First-principles data

[r2SCAN with HSE06 band edges] Na14Cd2O9 (space group P-3), Na vacancy, site 2c at 0 0 0.25 (remark: further charges may be stable): zero-phonon line (ZPL) for electron capture at q = 0 = 1.51 eV, reorganization energy for electron capture by the q = 0 defect = 0.81 eV, average phonon energy for electron capture in charge state 0 = 39 meV, lower-bound estimate of the Huang–Rhys parameter S for electron trapping in charge state 0 = 20.9, classical CC-diagram barrier to nonradiative electron trapping by a defect of charge 0 = 0.15 eV, PL peak position for radiative electron capture by the 0 charge state = 0.70 eV
[r2SCAN+rVV10] LuO(NO3) (space group Aem2, no. 39): incompressibility = 48 GPa
[r2SCAN+rVV10] (101) TlSe-type InGaTe2 surface, Te termination above InGa: outward displacement of the outermost Te atoms relative to the slab centre = 0.32 Å
[r2SCAN-L] TiAl3-type TaPd3: volume per atom = 15.5 A^3/atom; vs lab value: volume 15.01 Å³/atom (diffraction)